DFT results

Crystal & Space group & Case & Theory & Remark & Result & expt. \\
\hline
TiBa3As4 & Pnma & - & r2SCAN+rVV10 & - & 5p orbital population per Ba atom (occupied states) 6.0; Ba 5p-band center vs. VBM (occupied states) -13.06 eV; 3d orbital population per Ti atom (occupied states) 2.8; Ti 3d-band center vs. VBM (occupied states) -1.36 eV; 4s orbital population per As atom (occupied states) 1.7; As 4s-band center vs. VBM (occupied states) -9.59 eV & - \\
double perovskite YNaCs2Br6 & - & conduction electrons & r2SCAN with spin–orbit coupling & - & (S²σ/τ)_max at T = 300 K 18 ×10¹⁰ W/(m K² s); (S²σ/τ)_max at T = 600 K 29 ×10¹⁰ W/(m K² s); (S²σ/τ)_max at T = 900 K 31 ×10¹⁰ W/(m K² s) & - \\
Zr4Hf2C3Sb3 & C2/c & - & r2SCAN & - & closest Hf–C contact distance 2.29 Å; closest Zr–C contact distance 2.34 Å; closest Zr–Sb contact distance 3.00 Å & - \\
ordered Mg0.75Zn0.25Se0.25Te0.75 & R3m & - & PET-OMAD-S (machine-learned potential) & - & lowest optical phonon frequency at Γ (imaginary shown as negative) 25.61 cm-1 & - \\
AlCuGeSe4 & I-4 & at 300 kelvin & r2SCAN & - & median mean free path of heat-carrying phonons 120 nm; median group speed of heat-conducting phonon modes 2.3 km/s; median τph (heat carriers) 48 ps & - \\
Fm-3m HfN(100) on an I4/mcm Fe2B(001) substrate & - & - & r2SCAN+rVV10 & - & ideal work of separation 3.21 J/m2; minimum atom–atom distance between film and substrate 1.55 Å; work function difference (HfN minus Fe2B) -3.26 eV & - \\
ZrMo2O8 & C2/c & temperature: 300 & HSE06+D3 & - & c-axis κl at T = 300 K obtained by solving the BTE at the HSE06 level 9.63 W m-1 K-1 & - \\
CH4Sb2Te & P21212 & under an applied pressure of 0.5 GPa & TASK & - & theoretical band gap 0.5 eV & - \\
MgAg2SrCl6 & R3 & - & r2SCAN+rVV10 & - & conduction-band effective mass 0.40 m_0 & - \\
4H-silicon carbide & - & under an applied pressure of 15 GPa & r2SCAN & - & unit-cell parameter a 3.017 Å; c 9.876 Å; density 3.420 g/cm3; ⟨dNN⟩ 1.847 Å; minimum distance from C to its nearest neighbors 1.846 Å; maximum distance from C to its first-shell neighbors 1.856 Å & SiC (4H, P63mc) at ambient pressure: a = 3.073, c = 10.115 Å, density = 3.22 g/cm³ (298 K, from lattice parameters) \\
B19′ TiNi & - & -2% [100] uniaxial strain & PET-OMAD-S (machine-learned potential) & - & lowest optical phonon frequency at Γ (imaginary shown as negative) 156.4 cm-1 & - \\
SnAlMg & I4/mmm & - & r2SCAN & - & G 18 GPa; Young modulus 48 GPa & - \\
AsPO4 & Pnma & at 300 kelvin & r2SCAN+rVV10 & - & phonon frequency below which 50% of the heat is carried for a grain size of 100 nm 73 cm-1; phonon frequency below which 90% of the heat is carried for a grain size of 100 nm 302 cm-1 & - \\
NaAtBr2 & R-3m & - & r2SCAN+rVV10 & - & energy spacing of the two uppermost valence bands 0.00 eV & - \\
FeCuICl3 & P1 & - & r2SCAN+U+rVV10 shifted to the HSE06 gap & - & theoretical blueshift of the absorption onset from the bandgap 0.13 eV; direct-transition absorption onset at α = 10 × 10⁴ cm⁻¹ 2.12 eV; optical absorption coefficient for vertical transitions at a wavelength of 589 nm 7.1 per μm; ideal solar cell efficiency for a 0.5 μm thick absorber with direct absorption only 19.1 % & - \\
Ag3In on Si(001) & - & - & r2SCAN with HSE06 band edges & this method failed its lab check & n-SBH 0.71 eV; p-SBH 0.41 eV & - \\
Co2BaC2 & I4/mmm & - & PET-OMat-S (machine-learned potential) & - & volume per atom 14 Å^3/atom & - \\
Ta4GaSn2C2 & P-6m2 & - & r2SCAN & - & magnetic moment 0.0 μB/atom & - \\
AlRhPt2 & Fmmm & - & r2SCAN & - & spectral reflectance R(λ) at 450 nm 64 %; spectral reflectance R(λ) at 550 nm 61 %; spectral reflectance R(λ) at 633 nm 58 %; spectral reflectance R(λ) at 650 nm 58 % & - \\
VTi3S3Se5 & P3m1 & - & rev-vdW-DF2 & - & spin polarization ratio near the Fermi energy -9.87 %; max. atomic spin moment ms 0.660 Bohr magnetons & - \\
Ca2TeO5 & C2/c & - & r2SCAN & - & average Bader volume of Ca 12.3 Å3; average Bader volume of Te 8.6 Å3; average Bader volume of O 13.8 Å3 & - \\
ordered SrMg0.5Zn1.5Al2 & P-4m2 & - & r2SCAN & - & E_form -0.2 eV per atom & - \\
germanium(IV) sulfide & I-42d & hole carriers & HSE06 with spin–orbit coupling & - & 900 K Seebeck coefficient when doped to 1e+18 carriers per cubic centimeter 807 μV K⁻¹; 900 K Seebeck coefficient when doped to 1e+19 carriers per cubic centimeter 609 μV K⁻¹; 900 K Seebeck coefficient when doped to 1e+20 carriers per cubic centimeter 412 μV K⁻¹; 900 K Seebeck coefficient when doped to 1e+21 carriers per cubic centimeter 222 μV K⁻¹ & - \\
YCuBaSe3 & P21/m & - & PBEsol & - & lowest optical phonon frequency at Γ (imaginary shown as negative) 45.85 cm-1; average κL at 300 K 1.666 W m-1 K-1; direction-averaged lattice contribution to the thermal conductivity at 300 K with every element isotopically pure 1.675 W m-1 K-1 & - \\
NdGa2 & P6/mmm & - & r2SCAN & - & E_form -0.8 eV per atom & formation enthalpy = -216.3 kJ/mol (high-temperature direct synthesis calorimetry) \\
HfSe & I41md & - & r2SCAN & - & G 81.9 GPa; Young modulus 205 GPa; Poisson's ratio σ 0.25; density 11 g/cm3; incompressibility K 137 GPa; Ranganathan–Ostoja-Starzewski anisotropy index 0.36 & - \\
Mn4WSc & F-43m & - & r2SCAN & - & magnetic moment 0.0 μB/atom & - \\
ordered Ba0.75Ca0.25Au & P4/mmm & - & r2SCAN & - & stiffness coefficient c11 62.5 GPa; stiffness coefficient c12 26.7 GPa; stiffness coefficient c13 26.6 GPa; stiffness coefficient c33 71.1 GPa; stiffness coefficient c44 13.7 GPa; stiffness coefficient c66 17.3 GPa & - \\
tantalum(IV) sulfide & R-3m & - & r2SCAN+SOC & - & N(E) within ~0.2 eV of EF 0.517 states/eV per atom; mean magnitude of the group velocity on the Fermi surface 5.166 10⁵ m/s & - \\
Ni19Lu5B6 & P6/mmm & - & r2SCAN & - & hyperbolic bandwidth 0.00 eV; average imaginary part of the interband relative permittivity (800–2500 nm) 46 & - \\
IrMn2Sc3Ge3 & Amm2 & - & r2SCAN & metallic, and in good metals electrons carry most of the heat & ratio of bulk to shear moduli (K/G) 1.54; compressional wave velocity 5.41 km/s; speed of sound (transverse waves) 3.19 km/s; average speed of sound 3.54 km/s; Debye characteristic temperature 409 K; κL,min 0.99 W m-1 K-1 & - \\
Mo2AcSrO8 & I-4m2 & - & r2SCAN+U & - & mn* parallel to the (001) plane 5.8 m_0; c-axis electron effective mass 8.3 m_0 & - \\